Crystal, Symmetry, Case, Theory, Remark, Result, expt.
Rb₂CeSnSe₄, P2/m, -, r2SCAN+rVV10, -, energy above the convex hull 54 meV atom⁻¹; cohesive energy 3.95 eV per atom; mass per unit volume 4.89 g/cm³; ΔH_f (incl. SOC) -1.413 eV per atom, -
Bi₂WO₆, Aea2, vacancy on the Bi sublattice, HSE06, "By its imaginary polar vibration the perfect crystal would distort at 0 K, and these numbers are for the undistorted form", (+2/+3) CTL above the VBM 0.14 eV; (+2/+3) CTL below the CBM 3.16 eV; (+1/+2) CTL above the VBM 1.12 eV; (+1/+2) CTL below the CBM 2.19 eV; (−3/+1) CTL above the VBM 1.24 eV; (−3/+1) CTL below the CBM 2.06 eV, -
NaAlP₂S₆, Fdd2, absolute temperature 300 K, r²SCAN, -, third-order anharmonic force in classically sampled thermal configurations as a percent of the harmonic force 15; percent of heat-carrying phonon scattering due to four-phonon processes 7; percentage of lattice thermal conductivity from wave-like tunnelling 14, -
Cs₂K₂Mg₄SbAs₃, I4mm, ε_biax = -1.5% in the (001) plane, HSE06, -, calculated smallest direct gap 1.630 eV; strain energy E_s 2.361 meV atom⁻¹; direction-averaged in-plane stress σ_ip (positive for tension) -0.827 GPa, -
Fe₂CoZnN, P4/mmm, -, r²SCAN, -, magnetization 1.29 T; spin polarization at E_F -64 %, -
Cs₂HgO₂, I4/mmm, "(110) surface, Cs₂HgO₂ termination above Cs₂HgO₂", r2SCAN+rVV10, -, E_SS − E_V (filled surface states) 0.20 eV; mean tensile surface stress (τ_11 + τ_22)/2 0.4 N/m, -
AcCl₃, P6₃/m, "Se-on-Cl substitution, growth conditions most conducive to defect formation", r2SCAN+rVV10 with HSE06 band edges, further charges may be stable, defect formation energy at the valence band maximum (q = +3) -3.01 eV; defect formation energy at the valence band maximum (q = +2) -1.94 eV; defect formation energy at the valence band maximum (q = +1) -0.45 eV; defect formation energy at the valence band maximum (q = 0) 1.43 eV; defect formation energy at the valence band maximum (q = -1) 4.19 eV, -
ZrSiAs, P4/nmm, -, r²SCAN, -, lightness (L*) 73; a* coordinate in CIELAB color space -5; b* -5; C*_ab 7, -
wurtzite MnTe, P6₃mc, ε_biax = +2% in the (101̄0) plane, SevenNet-0 (machine-learned potential), not the ground state, volume 33.0 Å^3/atom, unstrained MnTe (P63/mmc): volume = 25.08 Å³/atom (diffraction)
Sr₂LaF₇, P3m1, -, r²SCAN, -, avg. Bader vol. (Sr) 16.4 Å3; avg. Bader vol. (La) 16.8 Å3; avg. Bader vol. (F) 14.0 Å3, -
AgBi₂CuO₂Se₂, P4̄m2, mobile electrons, HSE06 + SOC, -, maximum power factor per unit relaxation time (PF/τ) for Seebeck magnitudes ≥ 100 μV/K at 300 K 2.5 ×10¹⁰ W/(m K² s); maximum power factor per unit relaxation time (PF/τ) for Seebeck magnitudes ≥ 100 μV/K at 600 K 10 ×10¹⁰ W/(m K² s); maximum power factor per unit relaxation time (PF/τ) for Seebeck magnitudes ≥ 100 μV/K at 900 K 26 ×10¹⁰ W/(m K² s), -
BeGaAsTe, Pmn2₁, -, "r2SCAN, of the electrons alone, at long wavelengths", -, linear birefringence 0.095; refractive index n 2.974, -
AgHg₂AlTe₄, I4̄2m, -, evGW0@r2SCAN, -, calculated band gap 0.90 eV, -
Sc₃PTe₂, C2/m, -, r²SCAN, -, unscreened free-carrier plasma energy ħω_p 3.01 eV; lowest unscreened intraband plasma energy over electric-field directions 2.15 eV; lowest-energy plasmon 16.97 eV; solar absorptance α_s (opaque) 62 %; visible light transmittance of a 10 nm film 51 %; width of the hyperbolic frequency range 0.04 eV, -
rutile VO2, P42/mnm, +1.5% biaxial strain in the (110) plane, HSEsol, doubtful: the result may have an error that comes from the set-up or the analysis, lowest zone-centre optic mode frequency (negative when imaginary) -243.2 cm-1, -
Ti₂Fe₂Ni₂GaAl, P4̄m2, -, PBEsol, -, volume 12.1 Å^3/atom, -